{"compound": "C2H14CuF8N2O4V2", "space_group": "P-1", "method": "r2SCAN+U+rVV10", "average Bader charge of N [e]": -1.15, "average Bader charge of H [e]": 0.43, "average Bader charge of Cu [e]": 1.38, "average Bader charge of V [e]": 2.25, "average Bader charge of C [e]": 0.30, "average Bader charge of O [e]": -1.06}
{"compound": "CaScMg4 intermetallic", "space_group": "F-43m, No. 216", "method": "DFT (r2SCAN)", "11 component of the elastic stiffness tensor in Voigt notation [GPa]": 63.2, "12 component of the elastic stiffness tensor in Voigt notation [GPa]": 27.5, "44 component of the elastic stiffness tensor in Voigt notation [GPa]": 32.6}
{"compound": "GeSi5C6", "space_group": "P-4m2, No. 115", "system": "at the lattice parameters of SnSi5C6", "method": "hybrid DFT (HSE06)", "theoretical direct band gap [eV]": 2.302}
{"compound": "Ba2InGaO5 (barium indium gallium oxide)", "space_group": "Cm, No. 8", "system": "+1% (001) biaxial strain", "method": "SG4", "atomic volume [Å³/atom]": 16.0}
{"compound": "Mn2FePt9 intermetallic", "space_group": "P-3m1, No. 164", "method": "DFT (r2SCAN)", "remark": "without LO-TO splitting", "ω_max(Γ) [1/cm]": 209}
{"compound": "La2Au6Si (lanthanum gold silicide)", "space_group": "P-3m1, No. 164", "method": "HISS", "remark": "without LO-TO splitting", "ω_max(Γ) [1/cm]": 215}
{"compound": "ScRhIr2B", "space_group": "P4/mmm", "method": "DFT (r2SCAN)", "resistivity–mean free path product along the worst axis [×10⁻¹⁶ Ω m²]": 13.7}
{"compound": "Ag2HgGeTe3S", "space_group": "Cm, No. 8", "method": "r2SCAN + SOC", "valence-band spin splitting [meV]": 17, "valence-band spin-splitting strength αv [eV Å]": 0.76, "CB spin splitting [meV]": 62, "conduction-band spin-splitting coefficient α [eV Å]": 1.6}
{"compound": "Ta2Pd9Au intermetallic", "space_group": "P4/mmm, No. 123", "method": "DFT (r2SCAN)", "incompressibility [GPa]": 201}
{"compound": "Ag2HgSnTe4 (silver mercury tin telluride)", "space_group": "I-4, No. 82", "method": "hybrid DFT (HSE06)", "theoretical min. direct gap [eV]": 0.50, "theoretical fundamental gap including spin–orbit effects [eV]": 0.24}
{"compound": "GaIn3As4", "space_group": "P-3m1", "method": "DFT-PBEsol", "theoretical bandgap [eV]": 0.00, "measured": "In0.75Ga0.25As (alloy, F-43m): band gap = 0.57 eV (12 K, band-to-band photoluminescence peak)"}
{"compound": "BiMgFe2O6", "space_group": "R3", "method": "r2SCAN+U", "resistivity–mean free path product along the worst axis [×10⁻¹⁶ Ω m²]": 198, "transport spin polarisation [%]": -51}
{"compound": "FePtSb6 (iron platinum antimonide)", "space_group": "C2/m, No. 12", "method": "r2SCAN+rVV10", "46 component of the elastic stiffness tensor in Voigt notation [GPa]": 0.0}
{"compound": "InZr2Ti", "space_group": "P4/mmm", "method": "DFT (LDA)", "electronic DOS in a window of about ±0.2 eV centered on the Fermi energy [states/eV per atom]": 0.895, "⟨vF⟩ [10⁵ m/s]": 3.042}
{"compound": "interface between Y3Si5 and InAlAs2(110)", "method": "r2SCAN with HSE06 band edges", "remark": "this method failed a lab check: a barrier's change between two contacts on one III–V crystal; this method failed a lab check: a barrier's change between two nitrides or other such compounds on Si or Ge", "Schottky barrier height for electrons [eV]": 0.40, "Schottky barrier height for holes [eV]": 0.96}
{"compound": "ZrSnF6 (zirconium tin fluoride)", "space_group": "Cmme, No. 67", "method": "r2SCAN+rVV10", "electric field gradient Vzz at Zr [×10²¹ V/m²]": -4.89, "zirconium electric field gradient (EFG) asymmetry parameter": 0.17, "Zr quadrupolar coupling magnitude [MHz]": 20.8, "highest pure quadrupole resonance frequency of zirconium [MHz]": 6.21, "electric field gradient Vzz at Sn [×10²¹ V/m²]": -6.97, "tin electric field gradient (EFG) asymmetry parameter": 0.44}